First-principles data

HfTi₂O (space group Cmmm) was studied in r2SCAN, where its G-modulus equals 107 GPa and its Young's modulus equals 263 GPa.

Within r2SCAN, Y₈Ge₃SeS₄ (space group R3̄m) is found to have a DOS at EF of 0.22 per eV per atom.

Sr₂CoPd₃Zn₄ (space group P4̄m2) was studied in LDA, where its calculated energy gap equals 0.00 eV.

ScPd₆Bi (space group P4/mmm) was studied in r2SCAN, where its Pd–Pd nearest-neighbor distance equals 2.80 angstrom, its minimum scandium–palladium bond distance d_min equals 2.80 angstrom and its minimum palladium–bismuth bond distance d_min equals 2.85 angstrom.

Within r2SCAN+U, SrMo2O2(P2O7)2 (space group P21/c) (at 300 K) is found to have a phonon frequency at 50% of cumulative κ_lat (grain size 100 nm) of 61 cm-1 and a phonon frequency at 90% of cumulative κ_lat (grain size 100 nm) of 231 cm-1.

RbNdMo₂O₈ (space group Pbcn) was studied in r2SCAN, where its m*_DOS (electrons) equals 3.3 m0, its CB effective density of states at room temperature equals 1.5e+20 cm⁻³, its energy of the next conduction band above the lowest one equals 0.00 eV, its mh* equals 4.4 m0, its density of states effective mass of holes equals 7.8 m0 and its effective DOS Nv (T = 300 K) equals 5.5e+20 cm⁻³.

Within HSE06, the C_Si–Hᵢ complex in 4H-silicon carbide (remark: shallow levels aren't counted) is found to have a highest stable charge state of 1 e and a lowest stable charge state q_min of -1 e.

Within vdW-DF-C09, Pt substituting for Nb in ferroelectric LiNbO3 (space group R3c) (1 in 8) is found to have a total spin magnetic moment of the cell of 1 μ_B and a maximum spin magnetic moment on a single atom of 0.330 μ_B.

Within r2SCAN, Cu₃ScO₆ (space group P2₁/c) is found to have a magnetic moment per atom of 0.00 Bohr magnetons per atom.

CoPdPt (space group Cmcm) was studied in r2SCAN, where its ε2^inter(3 eV) equals 14 and its ε2^inter(5 eV) equals 5.1.

Within HSE06, the (111̄) surface of KLYF (space group P2₁/c) (2 F termination above K, from the bulk band edges) is found to have a surface IP of 9.02 eV.

Ta₂NbW₃ (space group R3̄m) was studied in WC, where its DOS within ~0.4 eV of EF equals 0.689 states/eV per atom.

Cd6Se2TeS3 (space group P1) was studied in PET-MAD-S 1.6 (machine-learned potential) (remark: without LO-TO splitting), where its highest phonon wavenumber at q = 0 (without LO–TO splitting) equals 273 cm-1.

Within PBEsol, RbKAuAs (space group Ama2) is found to have a bulk modulus of 21 GPa.

Ca4Ru6O19 (space group I23) was studied in r2SCAN, where its calculated density equals 4.76 g cm⁻³, its formation energy with respect to competing phases equals 60 meV per atom and its crystal binding energy relative to isolated atoms equals 5.17 eV per atom.

Tl₃Tb₂ErSe₆ (space group C2/m) was studied in r2SCAN+rVV10, where its minimum erbium–selenium bond distance d_min equals 2.84 angstrom, its minimum terbium–selenium bond distance d_min equals 2.87 angstrom and its minimum thallium–selenium bond distance d_min equals 3.28 angstrom.

Within r2SCAN, a self-trapped hole polaron in CoSbS₃ (space group Pnma) (remark: no self-trapped carrier was found) is found to have a self-trapping energy of 0.00 eV.

Within r2SCAN, hexagonal FeGe (space group P6/mmm) is found to have an average formation energy E_f for a vacancy set of 1.14 eV.

Within r2SCAN with HSE06 band edges, Va_Te in γ-tellurium dioxide is found to have a trap depth Ec − Et (1+/0) of 3.53 eV, a trap level Et − Ev (0/4−) of 1.74 eV and a trap depth Ec − Et (0/4−) of 2.51 eV.

In experiments on TiZnAl2 (alloy, Pm-3m), the formation enthalpy is -140 kJ/mol (300 K, direct drop calorimetry). Within r2SCAN, TiZnAl₂ (space group P4/mmm) is found to have an E_form of -0.42 eV per atom.

RbLa₂Mn₂O₇ (space group I4/mmm) was studied in r2SCAN+U, where its volume per atom equals 12.9 Å³ per atom.

Zn₀.₄₆Si₀.₃Ga₀.₂₄O₁.₄₂ glass was studied in r2SCAN+rVV10 (remark: a learned potential made the glass), where its electronic dielectric constant equals 3.09 and its εs equals 8.66.

Within r2SCAN, Mn3Rh (space group Immm) is found to have an average Bader volume of Mn of 12.3 Å3 and an average Bader volume of Rh of 19.1 Å3.

the Bi(0001)–MoSi₂(001) interface was studied in r2SCAN+rVV10, where its work of separation W_sep equals 0.90 J m-2, its effective work of adhesion min(W_sep, 2γ_metal) equals 0.62 J m-2, its contact angle equals 0 deg and its interfacial spacing d equals 2.45 angstrom.

Within r2SCAN, Pd₄Pt₂Cu₃ (space group C2/m) is found to have a L* value of 84, a CIELAB red-green coordinate a* of 0.00, a CIE 1976 b* coordinate of 5 and a C* (CIELAB color) of 5.

TaPd₇ (space group Fm3̄m) was studied in MS-B86bl, where its E_form equals -0.28 eV per atom.

Within r2SCAN, Sn substituting for Al in K2AlH5 (space group P4/mmm) (1 in 4) is found to have a lattice parameter a of 5.920 angstrom, a c of 3.721 angstrom, an average bond length at the dopant site (6 nearest neighbors) of 1.961 angstrom and a volume change per atom of 5.855 %.

PON3H6 (space group P21/c) was studied in r2SCAN+rVV10, where its E_form equals -0.69 eV per atom.

Within r2SCAN, Ta₃Ti₃Ge₂Si (space group P6̄2m) (on the lattice of Zr3Ti3Ge2Si) is found to have a mean nearest-neighbour distance of 2.688 angstrom and a ⟨d⟩ from the Ta site to its 11 NNs of 2.994 angstrom.

Within r2SCAN+SOC, K₂Cr₂SnS₆ (space group C2/m) is found to have a magnetocrystalline anisotropy energy per unit volume of 0.027 MJ/m³ and an E_MAE of 0.022 meV per magnetic atom.

a Sm₂O₂S(0001)/MoSe₂(0001) stack, fit 2 was studied in r2SCAN+rVV10, where its work of separation W_sep equals 0.359 J m-2, its shortest interatomic distance across the interface equals 3.06 angstrom and its interface dipole (ID) equals -0.104 eV.

Zr2Co3Ni (space group R-3m) was studied in r2SCAN, where its Co–Co nearest-neighbor distance equals 2.41 angstrom, its minimum cobalt–nickel bond distance d_min equals 2.51 angstrom and its minimum zirconium–cobalt bond distance d_min equals 2.84 angstrom.